Computed values

G0W0 with the Bethe-Salpeter equation (from r2SCAN) gives MgO a theoretical G0W0+BSE optical gap of 7.73 eV, a lowest direct excitonic transition energy from G₀W₀ and the Bethe–Salpeter equation of 7.73 eV and a theoretical excitonic binding energy entering the optical bandgap of 0.46 eV. As measured, it has a band gap of 7.5 eV (rocksalt, approximate value). G0W0 with the Bethe-Salpeter equation (from r2SCAN) predicts that Zn3WN4 (Pmn21) (remark: estimated for the indirect exciton, with the direct one at 3.75 eV) has a theoretical G0W0+BSE optical gap of 3.51 eV. In experiments on it, the band gap is 4.0 eV (powder, diffuse reflectance). G0W0 with the Bethe-Salpeter equation (from r2SCAN) predicts that B4O7Sr (Pmn2_1, #31) (remark: estimated for the indirect exciton, with the direct one at 9.98 eV) has a theoretical G0W0+BSE optical gap of 9.59 eV. Experimentally, it has an optical gap of 10.33 eV (orthorhombic Pmn21, optical absorption edge).